Computed values

monoclinic La₃NiZn (C2/m, #12) | DFT-r2SCAN | distance to the convex hull: 24 meV per atom | cohesive energy E_c: 3.82 eV atom⁻¹ | electronic DOS g(E_F): 0.78 per eV per atom | band value of the electronic specific heat coefficient: 9.20 mJ/(mol K²) | crystallographic density D_x: 6.90 g/cm3
NbTa3Co7Cu (P3m1), +4.5% shear strain between [1-100] and [0001] | PBEsol+DMFT | Sommerfeld coefficient: 63.53 mJ/(mol K²)
tetragonal platinum silicide (PtSi) (P4/nmm, #129) | DFT-PBEsol | wavenumber of the lowest-lying optical phonon at the Brillouin zone centre (negative if imaginary): 99.22 cm-1 | average linear CTE at 300 K: 9.784 ppm/°C | α_⊥c(300 K): 11.42 ppm/°C | α_c at 300 K: 6.520 ppm/°C | Grüneisen parameter at 300 K: 2.224 | heat capacity at 300 K under constant pressure: 46.30 J/(mol K); vs measured: PtSi (Pnma): linear thermal expansion coefficient 14 10⁻⁶/K (298 K), linear thermal expansion coefficient 12.9 10⁻⁶/K (along c, from room temperature to about 950 K, by x-ray diffraction, on a powder)
hexagonal Ba₃ScTe₅ (P6₃/mcm, #193) | r2SCAN+rVV10 | distance to the convex hull: 0.0 meV per atom | cohesive energy E_c: 4.43 eV atom⁻¹ | electronic DOS g(E_F): 0.15 per eV per atom | band value of the electronic specific heat coefficient: 3.06 mJ/(mol K²) | crystallographic density D_x: 5.90 g/cm3 | formation energy with SOC: -1.823 eV atom⁻¹
orthorhombic AuScGeO₅ (Pmma, #51) | PET-MAD, harmonic, at constant volume, on a structure that the potential relaxed and DFT didn't | harmonic heat capacity at 298 K by a learned potential: 148.8 J/(mol K)
cubic NiSbAs (P2₁3, #198) | r2SCAN+rVV10, harmonic | highest lattice vibrational frequency from the r2SCAN meta-GGA: 252 cm-1 | r²SCAN-calculated S_vib at 298 K: 96.0 J/(mol K) | softest unstable phonon frequency calculated with the r2SCAN functional (negative, or 0 if there is none): 0 cm-1 | 1D u_rms(Sb) at 0 K (r2SCAN): 0.0346 Å | r2SCAN Sb-projected mean phonon frequency ⟨ω⟩: 135 cm-1 | mean force constant of Sb (r2SCAN): 149 N/m
Pd2Al3 | DFT-r2SCAN | relative volume change upon formation from the pure elements: 2.44 % | formation energy (E_form): -390.5 kJ/mol | E(compound) − E(competing phases): -20.5 kJ/mol
Sn3TeSe6 (P21/m) | r2SCAN+rVV10 | distance to the convex hull: 105 meV per atom | cohesive energy E_c: 3.21 eV atom⁻¹ | electronic DOS g(E_F): 0.006 per eV per atom | band value of the electronic specific heat coefficient: 0.14 mJ/(mol K²) | crystallographic density D_x: 5.69 g/cm3 | formation energy with SOC: -0.286 eV atom⁻¹
V3InSb5 (P6/mmm) | r2SCAN+rVV10 | distance to the convex hull: 153 meV per atom | cohesive energy E_c: 3.58 eV atom⁻¹ | electronic DOS g(E_F): 0.53 per eV per atom | band value of the electronic specific heat coefficient: 11.25 mJ/(mol K²) | crystallographic density D_x: 6.68 g/cm3 | formation energy with SOC: -0.090 eV atom⁻¹
Au₉In₄:Cu (4 Cu_Au per 36 Au sites) | DFT-r2SCAN | relative volume change upon formation from the pure elements: -6.53 % | formation energy (E_form): -0.154 eV/atom | E(compound) − E(competing phases): 0.023 eV/atom
orthorhombic CaV₂O₄ (C222₁, #20) | r2SCAN+U | constant-volume heat capacity (Cv, 50 K): 8.4 J/(mol K) | constant-volume heat capacity (Cv, 100 K): 40.6 J/(mol K) | constant-volume heat capacity (Cv, 200 K): 101.5 J/(mol K) | constant-volume heat capacity (Cv, 298 K): 133.0 J/(mol K) | constant-volume heat capacity (Cv, 600 K): 162.4 J/(mol K) | constant-volume heat capacity (Cv, 1000 K): 170.1 J/(mol K)
cubic thallium(III) oxide (Tl2O3) (Ia3̄, #206) | DFT-r2SCAN | distance to the convex hull: 0.0 meV per atom | cohesive energy E_c: 3.32 eV atom⁻¹ | electronic DOS g(E_F): 0.05 per eV per atom | band value of the electronic specific heat coefficient: 0.55 mJ/(mol K²) | crystallographic density D_x: 10.18 g/cm3 | formation energy with SOC: -0.744 eV atom⁻¹; vs measured: cohesive energy 3.12 eV per atom (heats of formation), density 10.2 g/cm³ (cubic, 298 K), formation enthalpy -93.3 kcal/mol, or -0.809 eV/atom (298 K)